Computed values

Q: What does r2SCAN give for orthorhombic HfGa2 [No. 65]?
A: The E_above_hull is 0.0 meV per atom, the cohesive energy is 4.52 eV per atom, the DOS(EF) is 0.28 per eV per atom, the band-structure Sommerfeld coefficient γ_band is 2.01 mJ/(mol K²), the density ρ is 10.22 g/cm3 and the DFT+SOC formation energy is -0.501 eV per atom.

Task: estimate the PBEsol+DMFT result for tetragonal iron dioxide (FeO2) [No. 102] (uniaxial strain ∥ [100]: +1.6%).
Answer: electronic heat capacity coefficient 60.21 mJ/(mol K²)

Q: What does r2SCAN give for tetragonal Ga2GeSe [No. 122]?
A: The average atomic volume at 300 K is 23.97 Å³/atom, the density ρ at T = 300 K is 5.04 g/cm3, the static bulk modulus is 60 GPa, the bulk modulus at 0 K is 59 GPa, the bulk modulus at 300 K is 57 GPa and the isobaric heat capacity at 300 K is 94.8 J/(mol K).

Task: estimate the r2SCAN result for triclinic AgPdF6 [No. 2].
Answer: isochoric molar heat capacity at 50 K 40.0 J/(mol K), isochoric molar heat capacity at 100 K 85.6 J/(mol K), isochoric molar heat capacity at 200 K 140.8 J/(mol K), isochoric molar heat capacity at 298 K 165.6 J/(mol K), isochoric molar heat capacity at 600 K 189.6 J/(mol K) and isochoric molar heat capacity at 1000 K 196.0 J/(mol K)

Q: What does r2SCAN give for monoclinic Pd8SnAs2 [No. 12]?
A: The E_above_hull is 26 meV per atom, the cohesive energy is 4.21 eV per atom, the DOS(EF) is 0.38 per eV per atom, the band-structure Sommerfeld coefficient γ_band is 9.8 mJ/(mol K²), the density ρ is 10.72 g/cm3 and the DFT+SOC formation energy is -0.408 eV per atom.

Q: What does PET-MAD, harmonic, at constant volume, on a structure that the potential relaxed and DFT didn't give for orthorhombic AuInGa2O6 [No. 65]?
A: The constant-volume heat capacity CV at 298 K (MLIP, harmonic approximation) is 192 J/(mol K).

Task: estimate the r2SCAN result for tetragonal Sr2CaMg2 [No. 127].
Answer: E_above_hull 71 meV per atom, cohesive energy 1.83 eV per atom, DOS(EF) 0.98 per eV per atom, band-structure Sommerfeld coefficient γ_band 11.50 mJ/(mol K²) and density ρ 2.16 g/cm3

Measurements on CePd2Si2 (I4/mmm) find a Sommerfeld coefficient of 131 mJ/(mol K²) (with that of non-magnetic LaPd₂Si₂ subtracted, above 1.4 K, from the specific heat, on a single crystal).
Task: estimate the r2SCAN result for CePd2Si2 [I4/mmm].
Answer: E_above_hull 0.0 meV per atom, cohesive energy 5.24 eV per atom, DOS(EF) 0.63 per eV per atom, band-structure Sommerfeld coefficient γ_band 7.40 mJ/(mol K²) and density ρ 7.66 g/cm3

Task: estimate the r2SCAN+rVV10 result for orthorhombic C5H3N3 [No. 19].
Answer: isochoric molar heat capacity at 50 K 32 J/(mol K), isochoric molar heat capacity at 100 K 55 J/(mol K), isochoric molar heat capacity at 200 K 85 J/(mol K), isochoric molar heat capacity at 298 K 113 J/(mol K), isochoric molar heat capacity at 600 K 179 J/(mol K) and isochoric molar heat capacity at 1000 K 221 J/(mol K)

Task: estimate the r2SCAN result for hexagonal Sc3Ga4Ge2 [No. 189].
Answer: E_above_hull 84 meV per atom, cohesive energy 4.02 eV per atom, DOS(EF) 0.39 per eV per atom, band-structure Sommerfeld coefficient γ_band 8.37 mJ/(mol K²) and density ρ 5.78 g/cm3

Q: What does PBEsol+DMFT give for HfV2C2 [R-3m]?
A: The electronic heat capacity coefficient is 6.145 mJ/(mol K²).

Task: estimate the PBEsol+DMFT result for a tetragonal Hf5Co4Zn(110) slab [No. 123] (4.4 Å thick).
Answer: electronic heat capacity coefficient 16.55 mJ/(mol K²)

Task: estimate the r2SCAN result for Hf2Co2Ir [P4/mbm].
Answer: E_above_hull 173 meV per atom, cohesive energy 6.29 eV per atom, DOS(EF) 0.73 per eV per atom, band-structure Sommerfeld coefficient γ_band 8.55 mJ/(mol K²), density ρ 14.65 g/cm3 and DFT+SOC formation energy -0.442 eV per atom

Q: What does PBEsol+DMFT give for cubic dinickel silicide (Ni2Si) [No. 225]?
A: The electronic heat capacity coefficient is 6.744 mJ/(mol K²).

Q: What does r2SCAN give for La2Ni3IrGe4 [P4mm]?
A: The E_above_hull is 37 meV per atom, the cohesive energy is 5.17 eV per atom, the DOS(EF) is 0.59 per eV per atom, the band-structure Sommerfeld coefficient γ_band is 14.0 mJ/(mol K²), the density ρ is 8.83 g/cm3 and the DFT+SOC formation energy is -0.723 eV per atom.

Q: What does PBEsol+DMFT give for cubic VPd3Se4 [No. 215]?
A: The electronic heat capacity coefficient is 34.752 mJ/(mol K²).

Task: estimate the r2SCAN result for monoclinic Zn3Al2 [No. 11].
Answer: E_above_hull 34 meV per atom, cohesive energy 2.29 eV per atom, DOS(EF) 0.27 per eV per atom, band-structure Sommerfeld coefficient γ_band 3.20 mJ/(mol K²) and density ρ 5.50 g/cm3

Task: estimate the r2SCAN result for monoclinic Tl2Pt(CN)4 [No. 14].
Answer: vibrational entropy at 50 K 78 J/(mol K), vibrational entropy at 100 K 154 J/(mol K), vibrational entropy at 200 K 262 J/(mol K), vibrational entropy at 298 K 341 J/(mol K), vibrational entropy at 600 K 497 J/(mol K) and vibrational entropy at 1000 K 623 J/(mol K)

Task: estimate the PBEsol+DMFT result for tetragonal W6PtRh [No. 123].
Answer: electronic heat capacity coefficient 17.760 mJ/(mol K²)

Task: estimate the r2SCAN result for hexagonal Zr5Al3S [No. 193].
Answer: E_above_hull 19 meV per atom, cohesive energy 5.48 eV per atom, DOS(EF) 0.57 per eV per atom, band-structure Sommerfeld coefficient γ_band 12.06 mJ/(mol K²) and density ρ 5.30 g/cm3

Experimentally, BaSn3 (P63/mmc) has a standard entropy of 188 J/(mol K) (298 K).
Task: estimate the r2SCAN result for BaSn3 [P63/mmc].
Answer: vibrational entropy at 50 K 42.8 J/(mol K), vibrational entropy at 100 K 97.2 J/(mol K), vibrational entropy at 200 K 162.0 J/(mol K), vibrational entropy at 298 K 200.8 J/(mol K), vibrational entropy at 600 K 270.0 J/(mol K) and vibrational entropy at 1000 K 320.8 J/(mol K)

Task: estimate the r2SCAN result for CaRhPdGa2 [I-4m2].
Answer: E_above_hull 8 meV per atom, cohesive energy 4.23 eV per atom, DOS(EF) 0.37 per eV per atom, band-structure Sommerfeld coefficient γ_band 4.40 mJ/(mol K²) and density ρ 7.05 g/cm3

Q: What does r2SCAN give for trigonal Rh2Ir2Cu [No. 164]?
A: The E_above_hull is 76 meV per atom, the cohesive energy is 5.75 eV per atom, the DOS(EF) is 1.36 per eV per atom, the band-structure Sommerfeld coefficient γ_band is 16.05 mJ/(mol K²), the density ρ is 15.92 g/cm3 and the DFT+SOC formation energy is 0.050 eV per atom.

Q: What does PBEsol+DMFT give for monoclinic Ba2V2Ni2As3P [No. 5]?
A: The electronic heat capacity coefficient is 74.01 mJ/(mol K²).